Calculated properties

Compound & Space group & System & Functional & Volume [Å³ per atom] & expt. \\
\hline
orthorhombic HfSiC2 & Pmc21, #26 & biaxial ε∥ = -2.4%, (001) plane & DFT-HSE06 & 12 & - \\
Tl2Y2Te3S & P3m1 & - & r²SCAN+rVV10 & 32 & - \\
AgZn2AlTe4 & I-4 & - & DFT-HSE06 & 30 & - \\
tetragonal Zr2Ag & I4/mmm, #139 & - & AM05 & 21 & volume 21.08 Å³/atom (diffraction) \\
trigonal BaCa3Al8 & P3m1, #156 & - & DFT-r2SCAN & 22 & - \\
CuAu-I GaAlAs2 & - & at p = 3 GPa & DFT-r2SCAN & 22 & - \\
orthorhombic MnCo & Pmma, #51 & at p = 4 GPa & HSE12 & 10 & - \\
rhombohedral CoZnSn2O6 & R3, #146 & - & DFT-PBEsol & 11 & - \\
rhombohedral Ga3B4As7 & R3m, #160 & - & PET-OMat-S (machine-learned potential) & 18 & - \\
rhombohedral MgPd6Au8 & R-3, #148 & - & DFT-r2SCAN & 17 & - \\
rhombohedral cesium hexafluoroaurate (CsAuF6) & R-3, #148 & biaxial ε∥ = -3%, (10-10) plane & SevenNet-l3i5 (machine-learned potential) & 19 & - \\
orthorhombic ZnSnAsP & I212121, #24 & +3.6% [100] uniaxial strain & PET-MAD-S 1.6+D3(BJ) (machine-learned potential) & 24 & - \\